{"compound": "V2NbSe4Te2", "space_group": "P-6m2", "method": "PBEsol+DMFT", "theoretical band gap [eV]": 0.0}
{"compound": "Ba3Zn2In2Ge4", "space_group": "P-3m1", "method": "HSE06", "theoretical band gap [eV]": 0.0}
{"compound": "CuMg6CoO8", "space_group": "P4/mmm", "method": "HSE06", "theoretical band gap [eV]": 0.8}
{"compound": "Mg2MnCdSeTe3", "space_group": "Pm", "system": "on the lattice of Mg2CdHgSeTe3", "method": "EV93", "theoretical band gap [eV]": 1.5}
{"compound": "Rb2ZrCl2F4", "space_group": "C2/m", "method": "r2SCAN", "theoretical band gap [eV]": 5.6}
{"compound": "indium gallium zinc oxide", "space_group": "R3m", "method": "HSE06", "theoretical band gap [eV]": 3.0, "experiment": "ZnInGaO4 (R-3m): band gap 3.27 eV (powder, optical gap)"}
{"compound": "Zr0.926Te0.074Se2", "space_group": "P-3m1", "system": "disordered solid solution", "method": "HSE06", "theoretical band gap [eV]": 1.1}
{"compound": "CuAl2Se3I", "space_group": "Cm", "method": "r2SCAN+D3(BJ)-ATM", "theoretical band gap [eV]": 1.7}